Computed values

According to DFT (r2SCAN), Sr3Ga2NbO9 (P-3m1) has a mean atomic volume of 12.2 A^3/atom.

According to r²SCAN+rVV10, SnGeO$_{3}$ (P2$_{1}$/c, #14) has a mean atomic volume of 17.5 A^3/atom.

According to DFT (PBEsol), ordered Sc$_{2}$SiTe$_{0.5}$Se$_{0.5}$ (P2/m, #10) has a mean atomic volume of 21.0 A^3/atom.

At the r²SCAN+rVV10 level, C$_{4}$H$_{8}$N$_{6}$O$_{2}$ (P2$_{1}$/c, #14) shows a mean atomic volume of 8.3 A^3/atom. As measured, it has a volume of 8.93 Å³/atom (295 K, diffraction).